MgCd3S3Se (Pm) by DFT-PBEsol → formation energy -0.81 eV/atom
NiMg4Y (Pmma, #51) by DFT (r2SCAN) → formation energy -0.13 eV/atom
CuBS2 (I-42d, #122) by hybrid DFT (HSE06) → computed minimum vertical gap between the valence and conduction bands 2.76 eV; vs experiment: band gap 3.61 eV (powder, UV-Vis diffuse reflectance)
BeSiSe3 (Cc, #9) by r2SCAN+rVV10 → B_0 46 GPa
OsBr6Cl (C2/c, #15) by r2SCAN+rVV10 → formation energy -0.14 eV/atom
Ga7AlO12 (P-1), interstitial Ga, in the growth that favours it most by r2SCAN with HSE06 band edges (remark: further charges may be stable) → charge-state +3 formation energy (E_F at the VB maximum) -5.59 eV, charge-state +1 formation energy (E_F at the VB maximum) 1.67 eV
Sn3PdIr2Sc3 (P-62m, #189) by DFT (r2SCAN) → computed VBM–CBM gap 0.00 eV
ilmenite-type ZnSiO3 (R-3) by DFT (r2SCAN) → m_e* (∥ ab) 0.40 mₑ, electron effective mass m_e* along the c direction 0.32 mₑ
WAg2Te4O12 (C2/c, #15) by r2SCAN shifted to the HSE06 gap → photon energy hν at the 1 per micron onset of direct absorption 3.90 eV, computed absorption threshold measured from the band-gap energy 0.03 eV, photon energy hν at the 10 per micron onset of direct absorption 4.34 eV, linear absorption coefficient (direct transitions, 589 nm) 0.00 per μm, photovoltaic efficiency limit of a 0.5 μm film from direct optical transitions 0.1 %
CdAg2SiTe3S (Cm, #8) by r2SCAN+rVV10 → linear pressure coefficient of E_g 78.0 meV/GPa, computed band gap volume deformation potential -3.67 eV, modulus of hydrostatic compression 47.0 GPa
pyrite-type silica (Pa-3, #205) by hybrid DFT (HSE06) → computed direct band gap 6.643 eV; vs experiment: SiO2 (P42/mnm): optical gap 8.75 eV (single crystal, 290 K, optical absorption threshold)
MnLa3O6 (Cmc21, #36) by hybrid DFT (HSE06) → high-frequency dielectric constant ε_∞ 4.14, optical index n 2.03, birefringence magnitude 0.051, reflectivity below the band gap 0.116, electronic polarisability 19.5 Å³ per formula unit
Al5Cu3Sr (Cmcm, #63) by DFT (r2SCAN) → EFG V_zz (Sr) 0.78 ×10²¹ V/m², Sr-site field-gradient asymmetry parameter 0.25, magnitude of the Sr quadrupole coupling constant 5.77 MHz, highest nuclear quadrupole resonance frequency of strontium 0.957 MHz
Pd3NiZrHf2As4 (Pm, #6) by DFT (r2SCAN) → density of states at the Fermi energy 0.087 per eV per atom
LuZnGe (P63/mmc) by DFT (r2SCAN) (remark: doubtful: it relaxed to a cell whose proportions differ from the given one's by over 8%) → density of states within about 0.2 eV of the Fermi energy 0.410 states/eV per atom
SnCuPd2 (P4/mmm, #123) by DFT (r2SCAN) → density of states within about 0.2 eV of the Fermi energy 0.397 states/eV per atom, mean Fermi velocity ⟨v_F⟩ 6.992 10⁵ m/s
AgBiS2 (R-3m) by DFT (r2SCAN) → slope of ω(P) for the highest-energy phonon 4.6 cm-1/GPa, γ_i of the highest-frequency mode 1.21, γ_min for phonon modes with ω ≥ 50 cm-1 1.13, elastic bulk modulus 67 GPa
Ga2B5N6P (R3m) by r2SCAN+SOC → density of states within about 0.4 eV of the Fermi energy 0.032 states/eV per atom
HfMnSr2O6 (I4/m, #87), T = 600 K by r2SCAN+U → κ_L,a 2.2 W/m-K, κ_lat (b axis) 2.2 W/m-K, phonon thermal conductivity parallel to c 2.5 W/m-K
PaLuSr2O6 (P21/c, #14) by r2SCAN shifted to the HSE06 gap → photon energy hν at the 1 per micron onset of direct absorption 6.07 eV, computed absorption threshold measured from the band-gap energy 0.71 eV, photon energy hν at the 10 per micron onset of direct absorption 6.37 eV, linear absorption coefficient (direct transitions, 589 nm) 0.00 per μm, photovoltaic efficiency limit of a 0.5 μm film from direct optical transitions 0.0 %
NbCu2AgSe4 (P-42m, #111), selenium interstitial by r2SCAN+rVV10 with HSE06 band edges → number of singly occupied orbitals in the +1 charge state 1, number of singly occupied orbitals in the 0 charge state 0.00, number of singly occupied orbitals in the -1 charge state 1
PdNbTa (P4/nmm, #129) by DFT (r2SCAN) → bulk resistivity × MFP, c direction 17.99 10⁻¹⁶ Ω m²
La9AlSn2 (P4/mmm), (001) surface, ending in LaSn over 2 La and LaSn by DFT (r2SCAN) → electron work function 2.63 eV
MnHgS2 (R-3m, #166) by DFT (r2SCAN) → first-neighbor distance r(Mn–S) 2.35 Å, first-neighbor distance r(Hg–S) 3.20 Å
Ir2O2F3 (C2/c, #15) by DFT (r2SCAN) → mean Bader charge on iridium atoms 1.81 e, mean Bader charge on oxygen atoms -0.89 e, mean Bader charge on fluorine atoms -0.62 e
behierite (tantalum borate), holes in the valence band by r2SCAN+SOC → Seebeck coefficient at 600 K and a carrier concentration of 1e+18 cm⁻³ 716 μV K⁻¹, Seebeck coefficient at 600 K and a carrier concentration of 1e+19 cm⁻³ 518 μV K⁻¹, Seebeck coefficient at 600 K and a carrier concentration of 1e+20 cm⁻³ 321 μV K⁻¹, Seebeck coefficient at 600 K and a carrier concentration of 1e+21 cm⁻³ 140 μV K⁻¹
Sr3Cu2Sc2O5S2 (I4/mmm), (103) surface, ending in half a plane of Sr over S by DFT (r2SCAN) → empty surface state depth below E_C 0.26 eV, mean tensile surface stress (τ_11 + τ_22)/2 1.1 N/m
NpTl9Te6 (I4/m, #87) by r2SCAN+rVV10 → energy above the convex hull 0.0 meV per atom, cohesive energy of the solid 3.09 eV/atom, ρ_calc 9.02 g/cm³, formation energy with SOC -0.450 eV/atom
samarium oxysulfide (P-3m1, #164), T = 300 K by DFT (r2SCAN) → percentage ratio of third-order to harmonic forces under classical thermal sampling 15, percentage share of four-phonon interactions in the scattering of heat-conducting phonons 4, wave-like tunneling share of κ_L in percent 1
LiErO2 (P21/c) by DFT (r2SCAN) → position of the strongest infrared absorption band 285 1/cm, intensity of the strongest infrared line 604 km/mol, sum of infrared (IR) band intensities 2801 km/mol, highest longitudinal-optic (LO) polar mode frequency 707 1/cm
C34H32N4O8Zn2 (P-1, #2) by r2SCAN+rVV10 → mean Bader charge on nitrogen atoms -1.22 e, mean Bader charge on hydrogen atoms 0.05 e, mean Bader charge on zinc atoms 1.35 e, mean Bader charge on carbon atoms 0.31 e, mean Bader charge on oxygen atoms -1.26 e
InBr(110) (Cmcm)/LaTaO4(100) (P21/c) junction by r2SCAN+rVV10 → W_sep 0.511 J/m2, shortest nearest-neighbor distance across the interface 2.23 Å, interface dipole 0.570 eV